Benchmark for U3O8 (P-31m)

Lattice constant c: calculated: DFT (PBEsol) 4.131 Å | lab: 4.136 Å (diffraction)
Lattice constant a: calculated: DFT (PBEsol) 6.401 Å | lab: 6.815 Å (diffraction)
Volume: calculated: DFT (r2SCAN) 13.56 Å³/atom; CHGNet 0.3.0 (machine-learned potential) 13.76 Å³/atom; DFT (PBEsol) 13.32 Å³/atom; rVV10+U 14.2 Å³/atom; MACE-MPA-0 (machine-learned potential) 14.16 Å³/atom; SevenNet-l3i5 (machine-learned potential) 13.81 Å³/atom | lab: 15.12 Å³/atom (diffraction)